DFT results

At the r²SCAN level, LiMg4RhF12 (I41md) shows a bulk modulus of 94 GPa. At the PET-OMAD-S (machine-learned potential) level, LaAuSbBi (Pmm2) shows a bulk modulus of 67 GPa. At the r2SCAN+U level, MnPdSO6 (P-31c) shows a bulk modulus of 151 GPa. According to r2SCAN+rVV10, SrGa2Se4 (I422) has a bulk modulus of 36 GPa. According to r²SCAN, Y3FeSe (P21/m) has a bulk modulus of 54 GPa. According to r2SCAN+rVV10, portlandite (Ca(OH)2) has a bulk modulus of 43 GPa. As measured, it has a bulk modulus of 39.6 GPa (trigonal portlandite (brucite group), single crystal, Brillouin spectroscopy). At the r²SCAN level, Ti6Ni7Zn16 (Fm-3m) shows a bulk modulus of 136 GPa. According to r²SCAN, ABW-type RbAlSiO4 has a bulk modulus of 49 GPa. At the r²SCAN level, Na2NpHfN4 (P2/m) shows a bulk modulus of 114 GPa. At the r²SCAN level, Y2AgIn3 (P3m1) shows a bulk modulus of 67 GPa. According to GGA-PBEsol, NiPd6TlH2 (P4/mmm) has a bulk modulus of 180 GPa. At the GGA-PBEsol level, δ-AuSn (P63/mmc) shows a bulk modulus of 90 GPa. According to r2SCAN+rVV10, NbSeI (R3m) has a bulk modulus of 46 GPa. According to r²SCAN, Sm2Ti2O7 (Fd-3m) has a bulk modulus of 202 GPa. Experiment gives it a bulk modulus of 185.4 GPa (pyrochlore, single crystal, single-crystal high-pressure XRD). According to MACE-MPA-0 (machine-learned potential), NaAg3ZrSe2S2 (Cmm2) has a bulk modulus of 31 GPa. According to PET-OMAD-S (machine-learned potential), LaAlTeSe (P1) (2 + 2 superlattice) has a bulk modulus of 52 GPa. At the r²SCAN level, Ga24NbB7N32 (P1) shows a bulk modulus of 195 GPa. According to r²SCAN, Mn6Fe7 (C2/m) has a bulk modulus of 106 GPa. At the PBE+U level, stolzite (PbWO4) shows a bulk modulus of 66 GPa. Measurements on PbWO4 (I41/a) find a bulk modulus of 67 GPa. At the GGA-PBEsol level, FeSeS (P213) shows a bulk modulus of 162 GPa. At the r²SCAN level, ZrGa2 (P63/mmc) shows a bulk modulus of 122 GPa. According to r²SCAN, VFeSi (Pnma) has a bulk modulus of 172 GPa. At the r2SCAN+U level, SrMn2V2O8 (I41cd) shows a bulk modulus of 82 GPa. At the r²SCAN level, α-Zn2SiO4 shows a bulk modulus of 138 GPa. According to r²SCAN, Nb4Pt5Sn5 (I-4) has a bulk modulus of 150 GPa. According to r²SCAN, Mg4FeRh5 (P4/mmm) has a bulk modulus of 141 GPa. At the GGA-PBEsol level, Sc7Rh2Se2 (Imm2) shows a bulk modulus of 92 GPa. According to r²SCAN, ordered Y2AgGa0.5Al0.5 (R-3m) has a bulk modulus of 71 GPa. At the GGA-PBEsol level, Y2TiNbSi2 (P-4m2) shows a bulk modulus of 102 GPa. According to r²SCAN, La4Pd12Ga (Im-3m) has a bulk modulus of 121 GPa. According to r²SCAN, BaMg2InGa (I4mm) has a bulk modulus of 39 GPa. According to r2SCAN+rVV10, La4BiSb3 (I4/mmm) has a bulk modulus of 56 GPa.